Experimental results

## RbFeF4 (Pbcm, Z = 4, diffraction)
Measured results
volume of the conventional unit cell: 362.4 Å³

## CdSiAs2 (I-42d, Z = 4, experimental value quoted from earlier work)
Measured results
volume of the conventional unit cell: 376.8 Å³

## PtS (tetragonal, B17, P42/mmc, Z = 2)
Measured results
volume of the conventional unit cell: 73.52 Å³

## EuPb (P4/mmm, Z = 1, diffraction)
Measured results
volume of the conventional unit cell: 62.61 Å³

## C2H5O4N6 (C2/c, Z = 8, 296 K, diffraction)
Measured results
volume of the conventional unit cell: 1397 Å³

## NaLaSe2 (R-3m, hexagonal axes, Z = 3, powder X-ray diffraction)
Measured results
volume of the conventional unit cell: 340.9 Å³

## TbCo2Si2 (ThCr2Si2 type, I4/mmm, Z = 2, powder, X-ray diffraction)
Measured results
volume of the conventional unit cell: 149.1 Å³

## K2GeTe4 (P21/c, Z = 4, diffraction)
Measured results
volume of the conventional unit cell: 1048 Å³

## KTlO (C2/m, Z = 4, diffraction)
Measured results
volume of the conventional unit cell: 280.9 Å³

## LiZnP (F-43m, Z = 4)
Measured results
volume of the conventional unit cell: 191.6 Å³

## Ti2CuS4 (Fd-3m, Z = 8, 293 K, diffraction)
Measured results
volume of the conventional unit cell: 1002 Å³

## SiC (α-SiC X, hexagonal, P3m1, Z = 10)
Measured results
volume of the conventional unit cell: 206.8 Å³

## TaCu3S4 (P-43m, 8 atoms per cell, powder)
Measured results
volume of the conventional unit cell: 166.7 Å³

## HC2N3 (Cmc21, 24 atoms per cell, powder, synchrotron X-ray diffraction)
Measured results
volume of the conventional unit cell: 137.9 Å³

## CoAsS (Pca21, Z = 4, diffraction)
Measured results
volume of the conventional unit cell: 173.9 Å³

## YSnAu (P63mc, Z = 2, diffraction)
Measured results
volume of the conventional unit cell: 137.2 Å³